La₂NiO₄ (space group P4₂/ncm, No. 138) / r2SCAN+U / rms vibrational amplitude of lanthanum in the c direction at 298 K 0.062 Å / square root of the mean-square displacement (MSD) of La along an axis normal to c at 298 K 0.080 Å / rms vibrational amplitude of nickel in the c direction at 298 K 0.097 Å / square root of the mean-square displacement (MSD) of Ni along an axis normal to c at 298 K 0.057 Å / rms vibrational amplitude of oxygen in the c direction at 298 K 0.093 Å / square root of the mean-square displacement (MSD) of O along an axis normal to c at 298 K 0.098 Å
V₄Rh₄Ir₅ (space group I4/m, No. 87) / DFT-r2SCAN / product of resistivity and electron mean free path along the least favourable axis 15.3 ×10⁻¹⁶ Ω m²
HfPdPb (space group F-43m) / DFT (LDA) / second-order elastic constant C44 64.55 GPa / Poisson's ratio ν_H in the Hill approximation 0.318 / polycrystalline longitudinal sound velocity 4.039 km/s / transverse elastic wave velocity in the polycrystal 2.086 km/s / θ_D^el 252.5 K
GaAl2N3 (space group P3m1) / DD-r2SCANH / calculated direct gap E_g,dir 5.033 eV [experiment: GaAl2N3 (alloy, P63mc): band gap 4.87 eV (film, optical transmittance and reflectance)]